Computed values

Within DFT (PBE), Pd₂AgSn (P6̄m2) is found to have a volume of 20 A^3/atom.
Within SCAN, rutile GeO2 (P42/mnm) (-3.6% biaxial strain in the (001) plane) is found to have a volume of 9 A^3/atom. When unstrained GeO2 (P42/mnm) is measured, the volume is 9.26 Å³/atom (diffraction).
Within MACE-MPA-0 (machine-learned potential), CoMoSi₄ (P4/mmm) is found to have a lowest ω_opt(Γ) (< 0 if imaginary) of 136.7 cm⁻¹.
Within PBE0@PBE, a silicon-for-arsenic substitution (SiAs) in CsKAs₂F₁₂ (P1̄) (25% Si substitution) is found to have a calculated width of the largest electronic gap close to E_F of 6.606 eV, a calculated HOMO-LUMO gap of 1.849 eV, a net μ_spin per cell of 1 μB and a max. atomic spin moment m_s of 0.137 μB.
LiGePS (Pca2₁) was studied in DFT (r2SCAN), where its volume equals 20 A^3/atom.
Within r2SCAN+rVV10, Cs₂RbCdI₄Cl (I4/mcm) is found to have a magnetic moment per atom of 0.0 μ_B/atom.
Ba2TaMoO6 (P-6m2) was studied in DFT (r2SCAN), where its volume equals 15 A^3/atom.
MnAlSb₂O₆ (P1) was studied in r2SCAN+rVV10, from the elastic constants, where its polycrystalline P-wave velocity V_P equals 4.13 km/s, its polycrystalline transverse sound velocity equals 2.43 km/s and its θ_D from the elastic constants C_ij equals 278 K.
PdPtNi₂Ge₄ (Pm) (m/n superlattice, m = 2, n = 2) was studied in DFT (PBE), where its average distance d_avg from Pt to the 10 nearest atoms equals 2.732 Å and its average distance d_avg from Pd to the 10 nearest atoms equals 2.729 Å.
Within PBE0, ScAl₂N₃ (P3m1) is found to have a calculated bandgap energy of 4.9 eV.
Within DFT (r2SCAN), K₂Pb₂O₃ (I2₁3) is found to have a calculated density of 5.95 g/cm^3, a formation energy with respect to competing phases of -55 meV/atom and a cohesive energy of the solid of 3.69 eV per atom. As measured, it has a density of 5.98 g/cm³ (cubic).
Rb₂ScSbSe₄ (P2/m) was studied in r2SCAN+rVV10, where its calculated density equals 4.71 g/cm^3, its formation energy with respect to competing phases equals 21 meV/atom and its cohesive energy of the solid equals 3.76 eV per atom.
Within r2SCAN+rVV10, Al₂NP (R3m) is found to have a volume of 15 A^3/atom.
Within r2SCAN+rVV10, Cd₂ThSe₄ (Cccm) is found to have a calculated density of 7.10 g/cm^3 and a cohesive energy of the solid of 4.03 eV per atom.
Within DFT (r2SCAN), ZnMnS₂ (P3m1) is found to have a heat of formation of -1.0 eV per atom.
Within a calculation of effective masses (r2SCAN on HSE06+D3's structure, without spin-orbit coupling), PdIBr (Pmn21) is found to have an average hole effective mass of 1.42 mₑ, a m*_DOS,e of 7.26 mₑ, a minimum directional electron effective mass of 0.46 mₑ, a maximum directional electron effective mass of 6.58 mₑ, an energy separation to the next conduction band at the CBM of 0.27 eV and a DOS effective mass m_d* for holes of 2.10 mₑ.